When silicon aluminum yttrium boron oxide glass (Si0.65Al0.13Y0.13B0.09O1.825) is calculated with r2SCAN+rVV10 (remark: a learned potential made the glass), the average Z*(Al) is 2.69 e, the average Z*(B) is 2.23 e, the average Z*(O) is -1.70 e, the average Z*(Si) is 3.22 e and the average Z*(Y) is 3.48 e.
We ran r2SCAN+SOC on hole transport in NaBa3TaO6 [R-3c, #167] (remark: The holes are so heavy that they may hop rather than move in bands, which the calculation assumes) and found that its maximum S²σ/τ at 300 K is 13 ×10¹⁰ W/(m K² s), its maximum S²σ/τ at 600 K is 14 ×10¹⁰ W/(m K² s) and its maximum S²σ/τ at 900 K is 13 ×10¹⁰ W/(m K² s).
When the (2-1-13) surface of GeSb3Se6 [R3] is calculated with r2SCAN+rVV10 (remark: perhaps lowered by a distortion), the surface energy is 0.28 J/m^2.
We ran r2SCAN on Sc3Sb2Te [Immm, #71] and found that its magnetization M is 0.00 Bohr magnetons per atom.
When hole transport in Cu2InAlTe4 [I-4, #82] is calculated with r2SCAN+SOC (remark: The undoped crystal's own electrons and holes change the coefficient by 10 μV/K or more up to 10¹⁸ per cm³ at 900 K, and the second set's often at heavier doping and lower temperature too. Those values hang on the gap, and on giving electrons and holes the same relaxation time. r2SCAN usually makes a gap too narrow. HSE06 gives these bands a gap of 1.34 eV), the maximum PF/τ at 600 K with a Seebeck coefficient of at least 100 μV/K in magnitude is 19 ×10¹⁰ W/(m K² s).
We ran PBEsol on V2Fe3Al [P4/mmm, #123] and found that its frequency of the lowest Γ-point optical mode (negative values denote imaginary frequencies) is 147.9 cm⁻¹.
We ran r2SCAN+U on Mg3VO4 [P2/c, #13] (at a temperature of 300 K) and found that its frequency at 50% cumulative lattice thermal conductivity is 136 cm⁻¹ and its frequency at 90% cumulative lattice thermal conductivity is 317 cm⁻¹.
When KAuTe [P63/mmc] is calculated with r2SCAN+rVV10, the theoretical density is 6.63 g/cm^3, the E_compound − E_competing phases is -50 meV per atom, the cohesive energy (E_coh) is 3.12 eV per atom and the density of states at the Fermi energy is 0.02 per eV per atom.
When electrons in MgSe [R3m] is calculated with HSE06+SOC, the maximum S²σ/τ at 300 K is 1.9 ×10¹⁰ W/(m K² s), the maximum S²σ/τ at 600 K is 5.1 ×10¹⁰ W/(m K² s) and the maximum S²σ/τ at 900 K is 9.2 ×10¹⁰ W/(m K² s).
When ZrNi2Al5 [I4/mmm, #139] is calculated with r2SCAN+rVV10, the average volume per atom is 14.4 Å3/atom.
We ran r2SCAN on MoCrCo [Imma] and found that its worst-axis resistivity scaling figure of merit ρ0 × λ is 15.7 ×10⁻¹⁶ Ω m².
We ran r2SCAN+rVV10 on HgCN2 [P21/c, #14] and found that its mean atoms-in-molecules (AIM) charge on Hg is 1.00 e, its mean atoms-in-molecules (AIM) charge on C is 1.73 e and its mean atoms-in-molecules (AIM) charge on N is -1.37 e.
When IrO3 [R-3c, #167] is calculated with r2SCAN (remark: metallic, and in good metals electrons carry most of the heat), the bulk modulus divided by modulus of rigidity is 1.28, the longitudinal speed of sound is 5.35 km s⁻¹, the transverse acoustic velocity is 3.31 km s⁻¹, the average speed of sound is 3.65 km s⁻¹, the θ_Debye is 494 K and the glass limit of κ_lat is 1.4 W/m-K.
When Sc6GeP2Se3 [C2/m, #12] is calculated with r2SCAN, the unscreened free-electron (Drude) plasma energy is 3.91 eV, the minimum unscreened plasma energy over polarizations is 3.41 eV, the lowest volume plasmon energy Ep is 17.86 eV, the solar-weighted absorptance of an optically thick sample is 60 %, the T_vis of a 10 nm film is 42 % and the bandwidth of hyperbolic dispersion is 0.05 eV.
We ran r2SCAN on Fr2NiH6 [Fm-3m] and found that its shortest Ni–H bond length is 1.50 Å and its shortest Fr–H bond length is 3.25 Å.
When hexagonal SrNiO3 [P63/mmc] is calculated with HSE06, the high-frequency relative permittivity is 5.30, the n is 2.30, the birefringence is 0.762, the sub-gap reflectivity R is 0.156 and the electronic contribution to the polarizability is 8.34 Å³ per formula unit.
When Ba3TiZr2O9 [P-3m1, #164] is calculated with PBEsol, the theoretical min. direct gap is 2.745 eV.
When Fm-3m Al(110) on P-4m2 InGaP2(112) [zincblende (110)] is calculated with r2SCAN+rVV10 with HSE06 band edges (remark: this method failed a lab check: a barrier's change between two metals on one substrate), the Schottky barrier Φn is 1.04 eV and the Schottky barrier Φp is 0.741 eV.
When HfPd (Cmcm) is measured, the formation enthalpy is -0.6986 eV/atom (high-temperature mixing calorimetry at 1400 K). We ran MACE-MPA-0 (machine-learned potential) on HfPd [P4/nmm] and found that its E_form is -0.68 eV per atom.
When ordered Ta0.5Nb0.5As [Imm2, #44] (+1.2% equibiaxial strain in (001)) is calculated with r2SCAN, the maximum first-shell bond length around arsenic is 2.645 Å and the lattice strain perpendicular to the (001) planes is -1.147 %.
We ran r2SCAN on CeGdOs2P2O2 [P4mm] and found that its total DOS at the Fermi energy calculated with SOC is 0.56 per eV per atom.
When Mn3SiO4F2 [Pnma] is calculated with r2SCAN+U shifted to the HSE06 gap, the refractive index na at 589 nm is 1.70, the refractive index for 589 nm light polarised parallel to the b-axis is 1.70 and the n (E ∥ c, λ = 589 nm) is 1.71.
We ran r2SCAN+rVV10 on C13H12AgN3O3 [P-1, #2] and found that its E_form is -0.19 eV per atom.
We ran r2SCAN on Mg6Se5S [C2/m, #12] and found that its high-frequency relative permittivity is 5.61, its ionic dielectric constant is 11.5, its n is 2.37, its birefringence is 0.002, its sub-gap reflectivity R is 0.165 and its electronic contribution to the polarizability is 34.7 Å³ per formula unit.